Simulation summary

Formula  Space group  Case  Theory  Remark  Result  lab value
Ga₂PSb  P4/mmm  -  DFT-r2SCAN  -  N(E) within ~0.2 eV of EF 0.512 states/eV per atom; average Fermi velocity 8.293 10⁵ m/s  -
molybdenum vanadium carbide (MoVC₂)  P3̄m1  -  PW91  -  N(E) within ~0.2 eV of EF 0.732 states/eV per atom; average Fermi velocity 3.110 10⁵ m/s  -
ScPt2Sn  Fm-3m  -  DFT-PBEsol  -  N(E) within ~0.2 eV of EF 0.512 states/eV per atom; average Fermi velocity 6.410 10⁵ m/s; elastic constant C11 157.6 GPa; elastic constant C12 165.3 GPa; elastic constant C44 58.15 GPa  -
Na  Im-3m  +1% biaxial strain in the (110) plane, other dimensions held  rVV10  -  N(E) within ~0.2 eV of EF 0.447 states/eV per atom; average Fermi velocity 10.87 10⁵ m/s; intraband plasma frequency ωp (isotropic average) 6.113 eV; directionally averaged resistivity–mean free path product 13.77 10⁻¹⁶ Ω m²  unstrained Na (Im-3m): plasma energy 5.91 eV (from optical plasma edge, core polarisation neglected)
intermetallic TaTiMo  P3m1  -  DFT-PBE  -  N(E) within ~0.2 eV of EF 1.121 states/eV per atom  -
tantalum niobium boride (TaNbB₂)  P4/mmm  on the lattice of TaNbC2  DFT-r2SCAN  -  N(E) within ~0.2 eV of EF 0.174 states/eV per atom; average Fermi velocity 5.966 10⁵ m/s  -
titanium tantalum carbide (TiTaC₂)  P4/mmm  -  DFT (LDA)  -  N(E) within ~0.2 eV of EF 0.297 states/eV per atom; average Fermi velocity 6.905 10⁵ m/s; intraband plasma frequency ωp (isotropic average) 6.192 eV; basal-plane Drude plasma energy ħω_p 6.184 eV; ħω_p,c 6.206 eV; directionally averaged resistivity–mean free path product 9.402 10⁻¹⁶ Ω m²  -
lead aluminum carbide (PbAl₂C₂)  P3̄m1  -  DFT-r2SCAN  -  N(E) within ~0.2 eV of EF 0.213 states/eV per atom  -
WC-type NbN  P6̄m2  -2% biaxial strain in the (11-20) plane  DFT-PBEsol  -  N(E) within ~0.2 eV of EF 0.119 states/eV per atom; intraband plasma frequency ωp (isotropic average) 2.055 eV; directionally averaged resistivity–mean free path product 46.00 10⁻¹⁶ Ω m²; strain-induced change in total energy 20.69 meV/atom; mean in-plane stress σ∥ (positive = tensile) -15.33 GPa  NbN (Fm-3m): plasma energy 9.15 eV (film, Drude-Lorentz fit to a published dielectric function)
SrCaRu2O6  I-42m  at 4 GPa  DFT (LDA)  -  N(E) within ~0.2 eV of EF 0.795 states/eV per atom; spin polarisation in the vicinity of the Fermi level -11.05 %; largest single-site spin moment (m_max) 0.633 μB  -
rock-salt TiC  Fm3̄m  +1.2% biaxial strain in the (001) plane  DFT-r2SCAN  -  N(E) within ~0.2 eV of EF 0.131 states/eV per atom; intraband plasma frequency ωp (isotropic average) 3.756 eV; basal-plane Drude plasma energy ħω_p 3.766 eV; ħω_p,c 3.736 eV; directionally averaged resistivity–mean free path product 24.02 10⁻¹⁶ Ω m²; ρ0λ within the basal plane 24.12 10⁻¹⁶ Ω m²  -
scandium carbide (Sc₂C)  P3̄m1  -  r2SCAN+rVV10  -  N(E) within ~0.2 eV of EF 0.757 states/eV per atom; average Fermi velocity 2.278 10⁵ m/s  -
ZrNb₂CN₂  I4/mmm  -  DFT (LDA)  -  N(E) within ~0.2 eV of EF 0.390 states/eV per atom  -
beta-Sn  I41/amd  at 4 GPa  DFT-r2SCAN  -  N(E) within ~0.2 eV of EF 0.414 states/eV per atom; average Fermi velocity 13.83 10⁵ m/s; intraband plasma frequency ωp (isotropic average) 9.389 eV; basal-plane Drude plasma energy ħω_p 9.593 eV; ħω_p,c 8.966 eV; directionally averaged resistivity–mean free path product 8.363 10⁻¹⁶ Ω m²  -
L12 ScAl₃  -  -  DFT-PBEsol  -  N(E) within ~0.2 eV of EF 0.317 states/eV per atom; average Fermi velocity 7.364 10⁵ m/s; intraband plasma frequency ωp (isotropic average) 5.753 eV; directionally averaged resistivity–mean free path product 13.13 10⁻¹⁶ Ω m²  -
Li2AgIn  F-43m  -  WC  -  N(E) within ~0.2 eV of EF 0.316 states/eV per atom; average Fermi velocity 10.48 10⁵ m/s  -
hcp Mg  P6₃/mmc  +0.5% biaxial strain in the (0001) plane  DFT-PBEsol  -  N(E) within ~0.2 eV of EF 0.430 states/eV per atom; intraband plasma frequency ωp (isotropic average) 7.713 eV; basal-plane Drude plasma energy ħω_p 7.537 eV; ħω_p,c 8.053 eV; directionally averaged resistivity–mean free path product 9.621 10⁻¹⁶ Ω m²; ρ0λ within the basal plane 9.970 10⁻¹⁶ Ω m²  -
intermetallic NaSn  P4/mmm  on the lattice of NaBi  DFT (LDA)  doubtful: the k-mesh, or the interpolation on it, may be too coarse  N(E) within ~0.2 eV of EF 0.488 states/eV per atom  -
AlZrCSi  P4/mmm  -  LDA (VWN)  -  N(E) within ~0.2 eV of EF 0.530 states/eV per atom; average Fermi velocity 5.601 10⁵ m/s  -
Mo2CrN3  P-3m1  at 1.5 GPa  DFT-PBEsol  -  N(E) within ~0.2 eV of EF 0.658 states/eV per atom; spin polarisation in the vicinity of the Fermi level 35.67 %; largest single-site spin moment (m_max) 2.481 μB  -
tantalum aluminum carbide (Ta₅Al₂C₃)  R3̄m  +2% biaxial strain in the (0001) plane, other dimensions held  DFT-PBE  -  N(E) within ~0.2 eV of EF 0.260 states/eV per atom; strain-induced change in total energy 17.09 meV/atom; mean in-plane stress σ∥ (positive = tensile) 9.333 GPa  -
γ′-TaCo₃  -  -  DFT (LDA)  -  N(E) within ~0.2 eV of EF 1.034 states/eV per atom; average Fermi velocity 2.482 10⁵ m/s  -
yttrium carbide (Y₂C)  R3̄m  -3% uniaxial strain along [0001]  DFT-r2SCAN  -  N(E) within ~0.2 eV of EF 0.766 states/eV per atom; average Fermi velocity 2.104 10⁵ m/s; intraband plasma frequency ωp (isotropic average) 2.025 eV; basal-plane Drude plasma energy ħω_p 2.290 eV; ħω_p,c 1.343 eV; directionally averaged resistivity–mean free path product 23.92 10⁻¹⁶ Ω m²  -
Mo₂ZrCN₂  P3m1  -  r2SCAN+SOC  -  N(E) within ~0.2 eV of EF 0.482 states/eV per atom  -
CsCl-type LiAg  Pm-3m  -1% biaxial strain in the (110) plane  DFT-PBEsol  -  N(E) within ~0.2 eV of EF 0.293 states/eV per atom; average Fermi velocity 10.19 10⁵ m/s; intraband plasma frequency ωp (isotropic average) 7.747 eV; directionally averaged resistivity–mean free path product 9.283 10⁻¹⁶ Ω m²; strain-induced change in total energy 0.704 meV/atom; mean in-plane stress σ∥ (positive = tensile) -0.865 GPa  -
fcc Ir  -  -3% biaxial strain in the (001) plane  DFT-PBE  -  N(E) within ~0.2 eV of EF 0.861 states/eV per atom; average Fermi velocity 8.340 10⁵ m/s; intraband plasma frequency ωp (isotropic average) 11.15 eV; basal-plane Drude plasma energy ħω_p 11.00 eV; ħω_p,c 11.45 eV; directionally averaged resistivity–mean free path product 3.555 10⁻¹⁶ Ω m²  Ir (Fm-3m): product of resistivity and mean free path 3.8 10⁻¹⁶ Ω m² (film, 295 K, by Fuchs' model, Fuchs-Sondheimer fit of resistivity against thickness)
C15 Laves phase BaRh₂  -  on the lattice of SrRh2  r2SCAN+SOC  -  N(E) within ~0.2 eV of EF 1.065 states/eV per atom  -
intermetallic NiCo₃  Pm3̄m  -  DFT-r2SCAN  -  N(E) within ~0.2 eV of EF 0.766 states/eV per atom; average Fermi velocity 3.734 10⁵ m/s; spin polarisation in the vicinity of the Fermi level -67.22 %; Hill shear modulus 90.78 GPa; polycrystalline Young's modulus (Hill) 238.6 GPa; elastic constant C11 260.2 GPa  -
lithium gold germanide (Li₂AuGe)  F4̄3m  -  MS2  -  N(E) within ~0.2 eV of EF 0.251 states/eV per atom; average Fermi velocity 9.960 10⁵ m/s  -
tantalum tungsten germanide (TaWGe₄)  P4/mmm  -  DFT-PBEsol  -  N(E) within ~0.2 eV of EF 0.288 states/eV per atom; Hill shear modulus 139.4 GPa; polycrystalline Young's modulus (Hill) 331.7 GPa; elastic constant C11 292.6 GPa; elastic constant C12 140.2 GPa; elastic constant C13 91.18 GPa  -
Sn₄Ge₃Si₃  Imm2  -0.75% uniaxial strain along [001]  DFT-r2SCAN  doubtful  N(E) within ~0.2 eV of EF 0.044 states/eV per atom  -
intermetallic CuZr  Pm3̄m  +1% uniaxial strain along [110]  DFT-r2SCAN  -  N(E) within ~0.2 eV of EF 1.387 states/eV per atom; average Fermi velocity 2.910 10⁵ m/s; strain-induced change in total energy 0.292 meV/atom; uniaxial stress (tension positive) 0.544 GPa  -